Computed values

intermetallic Sc2Ru3Sn [Cmmm, #65]
functional: r2SCAN
real part ε1 of the complex permittivity for 633 nm light: 8.8
imaginary part of the dielectric function at 633 nm: 14

intermetallic Ti3Ru [Cmcm, #63], substitutional nickel impurity at the ruthenium site (Ni_Ru), 1 in 8
functional: LDA
remark: doubtful: it includes the strain energy of another functional's geometry
substitution energy: 0.83 eV

La2Ni3AlSi4 (lanthanum nickel aluminum silicide) [P-4m2, #115]
functional: r2SCAN
C11: 218 GPa
C12: 59.1 GPa
C13: 91.6 GPa
C33: 188 GPa
C44: 93.1 GPa
C66: 58.5 GPa

WMoSe3S [P3m1, #156]
functional: r²SCAN+rVV10
first moment of the normalized tungsten partial phonon density of states: 167 cm^-1
first moment of the normalized molybdenum partial phonon density of states: 237 cm^-1
first moment of the normalized selenium partial phonon density of states: 197 cm^-1
first moment of the normalized sulfur partial phonon density of states: 324 cm^-1

BaSrMgWO6 [F-43m], at 300 K
functional: r2SCAN
CV/V: 2.55 MJ/(m³ K)
force from third-order IFCs as % of that from second-order IFCs at classical thermal displacements: 14

YScO3 (yttrium scandium oxide) [Ibca, #73], neutral yttrium monovacancy (V_Y), site 8d at 0.25 0.03 0, Y-rich
functional: r2SCAN
defect formation enthalpy ΔHf: 13.03 eV

intermetallic YPtAl [Pnma, #62]
functional: derived from Eliashberg theory (on r²SCAN's linear response, with PBEsol's spin-orbit correction)
μ₀H_c(0 K): 1 mT

MAX-phase Mo2GaC, molybdenum 3d core state, reference: molybdenum, in space group 229
functional: r2SCAN
XPS binding energy referenced to EF: 227.96 eV
chemical shift of the core level: 0.06 eV
initial-state BE shift: 0.29 eV
screening contribution to ΔEB: -0.23 eV

intermetallic Sr2Ir3PdSn4 [P-4m2, #115]
functional: r2SCAN
colour parameter L*: 79
a* value: -1
yellowness (b*): 10
CIE 1976 a,b chroma: 10

Rb3LaPu2S6 (rubidium lanthanum plutonium sulfide) [C2/m, #12]
functional: r²SCAN+rVV10 shifted to the HSE06 gap
refractive index n (λ → ∞): 2.11
high-frequency dielectric constant ε∞: 4.44
real refractive index (589 nm): 2.21
birefringence Δn at long wavelengths: 0.173
Δn(589 nm): 0.241
direct absorption onset at α = 1 μm⁻¹: 2.69 eV

KNbO3/CaxPb1−xZrO3 (x = 0.5) heterojunction grown on SrZr0.75Sn0.25O3(001)
functional: a dielectric-dependent hybrid + SOC
valence-band edge of KNbO3 above that of Ca0.5Pb0.5ZrO3: -0.595 eV
calculated band gap Eg of KNbO3: 2.705 eV
calculated band gap Eg of Ca0.5Pb0.5ZrO3: 4.353 eV

K3TmOs2O9 (potassium thulium osmium oxide) [P-3m1, #164]
functional: r2SCAN
magnitude of the Os spin magnetic moment with spin-orbit coupling, excluding 4f moments: 0.29 Bohr magnetons

face-centered cubic Au, -0.75% biaxial strain in the (111) plane
functional: LDA
density of states N(E) averaged over approximately EF ± 0.2 eV: 0.278 states/eV per atom
⟨vF⟩: 13.52 10⁵ m/s
average in-plane stress (tensile positive): -1.468 GPa

RbCeIn2Cl6 (rubidium cerium indium chloride) [R3, #146]
functional: r²SCAN+U
formation energy from the elements: -1.89 eV per atom

CdHg2ZnTeS3 [Amm2, #38], +2.25% shear strain between [010] and [001]
functional: PET-MAD-S 1.6 (machine-learned potential)
lowest zone-center optical phonon frequency (negative if imaginary): 19.49 cm^-1

BaAu2SnSe3S [P1]
functional: HSE06 + SOC
intrinsic thermopower along the most conductive direction at 600 K: 382 uV/K
intrinsic thermopower along the most conductive direction at 900 K: 407 uV/K
intrinsic S at T = 900 K along the principal axis with the second-largest σ: 127 uV/K
intrinsic thermopower along the third most conductive direction at 900 K: -332 uV/K

Mn3Ta2O8 (manganese tantalum oxide) [I41/a, #88]
functional: AM05
remark: in its own antiferromagnetic order
net magnetic moment μ: 0.00 μB per atom

C5H5Cl2N3 [Iba2, #45]
functional: r²SCAN+rVV10
conduction-band effective mass: 3.60 m_e

Mg3Mn5O4(BO3)4 [P1, #1]
functional: r²SCAN+U
Nv at room temperature: 2e+20 cm⁻³
splitting between the top valence band and the next same-spin band: 0.16 eV
energy offset to the valence-band maximum of the other spin channel: 0.73 eV

CuAlS2 (copper aluminum sulfide) [P63/mmc, #194]
functional: r2SCAN
remark: without LO-TO splitting
highest-frequency Γ mode without LO–TO splitting: 503 cm^-1
lab value: CuAlS2 (I-42d): highest zone-centre phonon 446 cm⁻¹ (single crystal, 300 K, Raman scattering)

intermetallic Ba2CaBi2 [Cmc21, #36], hydrogen interstitial (H_i), in the growth that favours it most
functional: r²SCAN+rVV10 with HSE06 band edges
formation energy at the VBM for charge state +1: 0.81 eV
formation energy at the VBM for charge state -1: 1.65 eV

Cs4TlCl5 (cesium thallium chloride) [I4, #79], +2.4% uniaxial strain along [100], other dimensions held
functional: PBEsol
lowest zone-center optical phonon frequency (negative if imaginary): 29.47 cm^-1
ε∞ (isotropic average): 2.737
mean long-wavelength refractive index: 1.654

La2FeGeO6 [P-1, #2]
functional: r²SCAN+U
formation energy from the elements: -2.86 eV per atom

YZn2P2 (yttrium zinc phosphide) [P-3m1, #164]
functional: r2SCAN
calculated energy band gap: 0.00 eV

MgTi3N (magnesium titanium nitride) [Pm-3m, #221]
functional: r2SCAN
vibrational Helmholtz energy A_vib at 50 K: 54 meV per atom
vibrational Helmholtz energy A_vib at 100 K: 53 meV per atom
vibrational Helmholtz energy A_vib at 200 K: 43 meV per atom
vibrational Helmholtz energy A_vib at 298 K: 25 meV per atom
vibrational Helmholtz energy A_vib at 600 K: -70 meV per atom
vibrational Helmholtz energy A_vib at 1000 K: -254 meV per atom

Y2MnRh4Ge3 [P-4m2]
functional: r2SCAN
Y-site Vzz: 2.09 ×10²¹ V/m²
quadrupole asymmetry parameter for yttrium: 0.38
Mn-site Vzz: 1.26 ×10²¹ V/m²
quadrupole asymmetry parameter for manganese: 0.00
size of the Mn NMR quadrupolar coupling CQ: 10.1 MHz
highest-frequency Mn NQR line: 3.02 MHz

Sr4CrMoO8 (strontium chromium molybdenum oxide) [C2/m, #12], at 300 K
functional: r²SCAN+U
κL along a in a single 100 nm grain: 4.2 W/(m·K)
single-grain lattice thermal conductivity κl (b axis, 100 nm grain): 3.3 W/(m·K)
grain-interior phonon thermal conductivity parallel to c at 100 nm grain size: 4.1 W/(m·K)

defect chalcopyrite MnGa2S4
functional: PBEsol
lowest zone-center optical phonon frequency (negative if imaginary): 99.30 cm^-1

ScZrRu [Cmcm], 99Ru Mössbauer spectrum
functional: r2SCAN
δIS (Ru, rel. to Ru metal): -0.04 mm/s
ruthenium nuclear quadrupole coupling e²Qq: -0.63 mm/s
Ru-site Vzz: -8.19 ×10²¹ V/m²
quadrupole asymmetry parameter for ruthenium: 0.83

La5Pd6 [Cmmm]
functional: r2SCAN
real part ε1 of the complex permittivity for 633 nm light: 1.0
imaginary part of the dielectric function at 633 nm: 16

CrPt6Sn [P4/mmm], on the lattice of CrRh6Sn
functional: PBEsol+DMFT
calculated energy band gap: 0.00 eV

HfZrON2 [I4mm, #107]
functional: r2SCAN
wavenumber of the highest-lying longitudinal polar phonon: 943 cm^-1